Simulation summary

Sr3In2O5Br2 [I4/mmm] by r2SCAN+rVV10 → distance to the convex hull 49 meV per atom, cohesive energy E_c 4.79 eV atom⁻¹, ρ 5.58 g/cc
perovskite strontium cerium oxide by DFT-HSE06 → formation energy per atom -3.20 eV atom⁻¹ [experiment: formation enthalpy -3.497 eV/atom (298.15 K, solution calorimetry in HCl + KI)]
Zr2GeBiTe2 [P-4m2, no. 115] by r2SCAN+D3(BJ) → R at 589 nm 48.80 %, n at 589 nm 3.921, k at 589 nm 2.533, n at 193 nm 1.137, k at 193 nm 2.343
CaCdW2O8 [C2/m, no. 12] by r2SCAN+U ΔSCF, scaled to measurement → estimated lowest 4f→5d absorption energy of Ce³⁺ 3.63 eV
Lu3Pt4 [R-3, no. 148] by DFT-r2SCAN → plasma frequency 3.20 eV, rms electron group velocity at E_F 4.79 ×10⁵ m/s, figure of merit ρ_0λ 24.8 ×10⁻¹⁶ Ω m², lowest free-carrier plasma energy 3.16 eV, maximum plasma frequency 3.29 eV, resistivity scaling figure of merit ρλ for the best axis 22.7 ×10⁻¹⁶ Ω m²
MnTeO4 [P21/c, no. 14] by DFT-HSE06 → calculated min. direct gap 1.51 eV, calculated band gap with SOC 1.52 eV
Sc2Te3 (scandium sesquitelluride) [R-3c, no. 167], (10-11) surface, film 8.9 angstroms in thickness by SCAN+rVV10 → surface electron affinity χ 4.34 eV
Hf3Fe2Zn3 [P-62m, no. 189] by DFT-r2SCAN → Hf spin moment magnitude (with SOC) 0.17 Bohr magnetons, Fe spin moment magnitude (with SOC) 2.05 Bohr magnetons, net spin magnetic moment including spin–orbit interaction 3.22 μB per formula unit
Ba13Sn8Si6As22 [I-42m], C on As's site, site 8g at 0.19 0 0.5 by r2SCAN+rVV10 with HSE06 band edges (remark: further charges may be stable) → charge-state transition level (0/-) referenced to the VBM 0.07 eV, charge-state transition level (0/-) under the CBM 1.11 eV
CrCo3 [I4/mmm] by r2SCAN + SOC → spin magnetisation 0.33 T
Y4RhAg3 [P4/mmm, no. 123] by DFT-r2SCAN → optical reflectivity R at 450 nm 37 %, optical reflectivity R at 550 nm 40 %, optical reflectivity R at 633 nm 49 %, optical reflectivity R at 650 nm 52 %
LuAl3C3 [P63/mmc, no. 194], neutral vacancy on the Lu sublattice, periodic cell with 56 atoms by DFT-HSE06 → calculated maximum bandgap in the neighbourhood of the Fermi energy 0.842 eV, calculated highest occupied to lowest unoccupied eigenvalue gap 0.000 eV
ZrTi5Mn4 [P4/mmm, no. 123] by DFT-r2SCAN → unscreened free-carrier plasma energy ħω_p 3.99 eV, smallest eigenvalue of the unscreened plasma frequency tensor 2.44 eV, lowest plasmon frequency 9.75 eV, solar absorptance α_s (opaque) 41 %, visible transmittance T_vis at a film thickness of 10 nm 22 %, width of the photon-energy range with hyperbolic dispersion 0.00 eV
ilmenite-type ZnMnO3, 300 K by r2SCAN+U → cutoff frequency for 50% of the phonon heat transport 72 cm⁻¹, cutoff frequency for 90% of the phonon heat transport 213 cm⁻¹
Mo2P3 [P-6m2, no. 187], under biaxial strain of +2.25% in the (0001) plane, other dimensions fixed by DFT-HSE06 → calculated energy band gap 0.00 eV
ScTaB4 [Immm, no. 71] by DFT-r2SCAN → magnitude of the Ta quadrupole coupling constant 736 MHz, maximum tantalum nuclear quadrupole resonance (NQR) frequency 156 MHz, EFG V_zz (B) 0.30 ×10²¹ V/m², quadrupole asymmetry parameter for boron 0.73, magnitude of the B quadrupole coupling constant 0.290 MHz, maximum boron nuclear quadrupole resonance (NQR) frequency 0.157 MHz